Simulation summary

crystal; space group; system; functional; remark; result; observed
HfTi2Fe4As4; Pm; -; r²SCAN; -; "distance to the convex hull 49 meV per atom; cohesion energy 4.74 eV/atom; total DOS at the Fermi energy 0.40 per eV per atom; band value of the electronic specific heat coefficient 10.3 mJ/(mol K²); mass density 7.71 g/cm3; formation energy per atom including spin-orbit coupling -0.572 eV/atom"; -
BaMgGa2; No. 62; -; r²SCAN; -; "distance to the convex hull 30 meV per atom; cohesion energy 2.79 eV/atom; total DOS at the Fermi energy 0.56 per eV per atom; band value of the electronic specific heat coefficient 5.24 mJ/(mol K²); mass density 4.59 g/cm3"; -
Mn7Ni; No. 47; -; PBEsol+DMFT; -; electronic specific heat coefficient 47.376 mJ/(mol K²); -
ZrVP; No. 62; -; r²SCAN; -; "vibrational entropy at 50 K 2.1 J/(mol K); vibrational entropy at 100 K 13.8 J/(mol K); vibrational entropy at 200 K 44.1 J/(mol K); vibrational entropy at 298 K 68.4 J/(mol K); vibrational entropy at 600 K 117.0 J/(mol K); vibrational entropy at 1000 K 154.2 J/(mol K)"; -
Mg6Cu16Si7; Fm-3m; -; r²SCAN; -; "CV at 50 K 151 J/(mol K); CV at 100 K 400 J/(mol K); CV at 200 K 603 J/(mol K); CV at 298 K 664 J/(mol K); CV at 600 K 708 J/(mol K); CV at 1000 K 716 J/(mol K)"; -
half-Heusler TiRhSb; -; -; r²SCAN; -; "vibrational entropy at 50 K 6.6 J/(mol K); vibrational entropy at 100 K 26.4 J/(mol K); vibrational entropy at 200 K 64.5 J/(mol K); vibrational entropy at 298 K 91.2 J/(mol K); vibrational entropy at 600 K 141.6 J/(mol K); vibrational entropy at 1000 K 179.4 J/(mol K)"; -
ZrMo2Se8; C2/m; -; PBEsol+DMFT; -; electronic specific heat coefficient 15.41 mJ/(mol K²); -
PdSbO4; No. 30; -; r²SCAN; -; "distance to the convex hull 23 meV per atom; cohesion energy 4.03 eV/atom; total DOS at the Fermi energy 0.23 per eV per atom; band value of the electronic specific heat coefficient 3.30 mJ/(mol K²); mass density 7.09 g/cm3; formation energy per atom including spin-orbit coupling -1.025 eV/atom"; -
Sc5Ta2N8; No. 12; -; r²SCAN, harmonic, at constant volume; -; harmonic heat capacity CV at 298 K (r2SCAN) 278 J/(mol K); -
amorphous SbTe (atomic ratio Sb:Te = 49:51); -; -; r²SCAN+rVV10; a learned potential made the glass; "vibrational contribution to the entropy at room temperature 6.06 k_B per atom; E_ZPE 16.8 meV per atom"; -
Sc2Ru2Al; No. 71; -; r²SCAN; -; "distance to the convex hull 95 meV per atom; cohesion energy 5.40 eV/atom; total DOS at the Fermi energy 0.63 per eV per atom; band value of the electronic specific heat coefficient 7.40 mJ/(mol K²); mass density 6.04 g/cm3"; -
calcium zirconium selenide (CaZrSe3); No. 194; -; r²SCAN+rVV10; -; "distance to the convex hull 367 meV per atom; cohesion energy 4.77 eV/atom; total DOS at the Fermi energy 0.09 per eV per atom; band value of the electronic specific heat coefficient 1.05 mJ/(mol K²); mass density 4.60 g/cm3"; -
Er2O2(CN2); No. 164; -; r²SCAN; -; "CV at 50 K 21.7 J/(mol K); CV at 100 K 57.4 J/(mol K); CV at 200 K 102.2 J/(mol K); CV at 298 K 126.0 J/(mol K); CV at 600 K 153.3 J/(mol K); CV at 1000 K 164.5 J/(mol K)"; -
Fe2CoB2; No. 10; -; PBEsol+DMFT; -; electronic specific heat coefficient 96.85 mJ/(mol K²); -
CoPt3; Pm-3m; -0.5% uniaxial strain along [001]; PBEsol+DMFT; -; electronic specific heat coefficient 74.80 mJ/(mol K²); -
In4Pd4BiSb3; P-43m; -; PBEsol+DMFT; -; electronic specific heat coefficient 7.33 mJ/(mol K²); -
AgInSnSe4; No. 74; -; r²SCAN+rVV10; -; "CV at 50 K 72.1 J/(mol K); CV at 100 K 129.5 J/(mol K); CV at 200 K 161.0 J/(mol K); CV at 298 K 168.0 J/(mol K); CV at 600 K 172.9 J/(mol K); CV at 1000 K 174.3 J/(mol K)"; -
Y2NiSb2; No. 194; -; r²SCAN; -; "distance to the convex hull 60 meV per atom; cohesion energy 4.69 eV/atom; total DOS at the Fermi energy 0.20 per eV per atom; band value of the electronic specific heat coefficient 2.35 mJ/(mol K²); mass density 6.52 g/cm3; formation energy per atom including spin-orbit coupling -1.093 eV/atom"; -
CrAl5; No. 182; -; PET-OMAD-S (machine-learned potential); -; absolute entropy at 298.15 K 136.98 J/(mol K); -
ErPt2Si2; No. 129; -; r²SCAN; -; "CV at 50 K 44.5 J/(mol K); CV at 100 K 75.0 J/(mol K); CV at 200 K 104.0 J/(mol K); CV at 298 K 114.0 J/(mol K); CV at 600 K 122.0 J/(mol K); CV at 1000 K 123.5 J/(mol K)"; -
TiNbRu2; No. 225; -; LDA; -; "lowest zone-center optical phonon frequency (negative if imaginary) 180.8 1/cm; αV/3 (300 K) 7.363 ppm/K; overall Grueneisen parameter (T = 300 K) 2.081; constant-pressure heat capacity at room temperature 97.44 J/(mol K); absolute entropy at 298.15 K 128.88 J/(mol K)"; -
Zn4O3S; I-42m; -; r²SCAN; -; "vibrational entropy at 50 K 16.8 J/(mol K); vibrational entropy at 100 K 55.2 J/(mol K); vibrational entropy at 200 K 131.2 J/(mol K); vibrational entropy at 298 K 192.0 J/(mol K); vibrational entropy at 600 K 318.4 J/(mol K); vibrational entropy at 1000 K 416.8 J/(mol K)"; -
La2ZrPd3Ge4; No. 115; -; r²SCAN; -; "distance to the convex hull 73 meV per atom; cohesion energy 5.02 eV/atom; total DOS at the Fermi energy 0.45 per eV per atom; band value of the electronic specific heat coefficient 10.6 mJ/(mol K²); mass density 7.93 g/cm3"; -
Pb2WO5; No. 12; -; r²SCAN; -; "vibrational entropy at 50 K 46.4 J/(mol K); vibrational entropy at 100 K 103.2 J/(mol K); vibrational entropy at 200 K 188.0 J/(mol K); vibrational entropy at 298 K 248.0 J/(mol K); vibrational entropy at 600 K 371.2 J/(mol K); vibrational entropy at 1000 K 468.0 J/(mol K)"; -
half-Heusler MgNiBi; -; -; r²SCAN; -; "distance to the convex hull 0.0 meV per atom; cohesion energy 3.09 eV/atom; total DOS at the Fermi energy 0.48 per eV per atom; band value of the electronic specific heat coefficient 3.36 mJ/(mol K²); mass density 8.14 g/cm3; formation energy per atom including spin-orbit coupling -0.173 eV/atom"; -
CoGe4; No. 152; -; r²SCAN; -; "distance to the convex hull 141 meV per atom; cohesion energy 3.95 eV/atom; total DOS at the Fermi energy 0.22 per eV per atom; band value of the electronic specific heat coefficient 2.55 mJ/(mol K²); mass density 7.19 g/cm3"; -
Ti2NbZn3; No. 123; -; PBEsol+DMFT; -; electronic specific heat coefficient 21.150 mJ/(mol K²); -
Sc6CoZn3; No. 11; -; r²SCAN; -; "distance to the convex hull 53 meV per atom; cohesion energy 3.61 eV/atom; total DOS at the Fermi energy 0.62 per eV per atom; band value of the electronic specific heat coefficient 14.5 mJ/(mol K²); mass density 4.58 g/cm3"; -
BaSb3; No. 12; -; r²SCAN+rVV10; -; "distance to the convex hull 0.0 meV per atom; cohesion energy 3.35 eV/atom; total DOS at the Fermi energy 0.12 per eV per atom; band value of the electronic specific heat coefficient 1.16 mJ/(mol K²); mass density 6.00 g/cm3; formation energy per atom including spin-orbit coupling -0.697 eV/atom"; -
A15 Ti3Ir; No. 223; -; PBEsol+DMFT; -; electronic specific heat coefficient 18.180 mJ/(mol K²); Sommerfeld coefficient 22.48 mJ/(mol K²) (from the heat capacity, on a polycrystal)
La4NiAl; P21/m; -; r²SCAN; -; "distance to the convex hull 58 meV per atom; cohesion energy 4.22 eV/atom; total DOS at the Fermi energy 0.95 per eV per atom; band value of the electronic specific heat coefficient 13.44 mJ/(mol K²); mass density 6.12 g/cm3"; -
Ca2NiP; No. 38; -; PBEsol+DMFT; -; electronic specific heat coefficient 7.312 mJ/(mol K²); -